compound & symmetry & case & expt. & theory & remark & result \\
\hline
Ba8Bi8AtCl39 & P2, No. 3 & - & - & HSEsol & - & bandgap calculated with spin–orbit coupling (SOC) 2.01 eV; density ρ 3.57 g cm⁻³; energy relative to competing phases 88 meV per atom \\
(130)-oriented Rh2ZrSi surface & Cmcm, No. 63 & - & - & r2SCAN & - & vacuum work function 4.21 eV \\
NaTiGe(PO4)3 & R-3, No. 148 & - & - & HSE06 & - & theoretical band gap 4.92 eV \\
K2Al2O(OH)6 & Aea2, No. 41 & - & - & r2SCAN & - & electric field gradient Vzz at K -1.87 ×10²¹ V/m²; (Vxx − Vyy)/Vzz at the K site 0.83; unsigned quadrupole coupling constant (QCC) of K 2.73 MHz; highest zero-field quadrupole resonance frequency of the K nuclei 1.51 MHz; electric field gradient Vzz at Al -1.15 ×10²¹ V/m²; (Vxx − Vyy)/Vzz at the Al site 0.51 \\
La2CoAgIn & P4/mmm, No. 123 & - & - & r2SCAN & - & reflectivity for light of wavelength 450 nm 49 %; reflectivity for light of wavelength 550 nm 46 %; reflectivity for light of wavelength 633 nm 55 %; reflectivity for light of wavelength 650 nm 56 % \\
RbY2InSe4 & P-6m2, No. 187 & - & - & r2SCAN+rVV10 & - & elastic shear modulus 24.3 GPa; tensile modulus 61.2 GPa; ν 0.26; density ρ 4.95 g cm⁻³; hydrostatic bulk modulus 42.1 GPa; universal anisotropy 0.01 \\
HfO2 & Pca21 & interstitial Ru, in the growth that favours it most & - & r2SCAN with HSE06 band edges & further charges may be stable & defect formation energy ΔHD,q (q = +4, EF = EV) -3.65 eV; defect formation energy ΔHD,q (q = +3, EF = EV) -2.69 eV; defect formation energy ΔHD,q (q = +1, EF = EV) 2.64 eV; defect formation energy ΔHD,q (q = 0, EF = EV) 6.18 eV; defect formation energy ΔHD,q (q = -1, EF = EV) 10.95 eV; defect formation energy ΔHD,q (q = -2, EF = EV) 15.55 eV \\
HfTiSi & P-62m, No. 189 & - & - & r2SCAN & - & density of states within about 0.2 eV of the Fermi energy 0.469 states/eV per atom \\
MgO & Fm-3m & temperature: 300, grain: 2 & thermal conductivity 60 W/(m K) (295 K) & r2SCAN & - & lattice thermal conductivity along [001] at room temperature obtained by solving the BTE with r2SCAN force constants 58.12 W/(m·K) \\
Bi3Te4 & Cmmm & - & - & r2SCAN+rVV10 & - & interband contribution to ε2 at 3 eV 14; interband contribution to ε2 at 5 eV 1.6 \\
half-Heusler ZrRhSb & - & p-type conduction & - & r2SCAN + SOC & The undoped crystal's own electrons and holes change the coefficient by 10 μV/K or more up to 10¹⁸ per cm³ at 900 K, and the second set's often at heavier doping and lower temperature too. Those values hang on the gap, and on giving electrons and holes the same relaxation time. HSE06 gives these bands a gap of 1.49 eV & (S²σ/τ)_max at room temperature subject to abs(S) ≥ 100 μV/K 10 ×10¹⁰ W/(m K² s) \\
Cs4CuAgAs2 & C2/m & - & - & r2SCAN+rVV10 & without LO-TO splitting & highest optical phonon frequency at Γ 265 cm-1 \\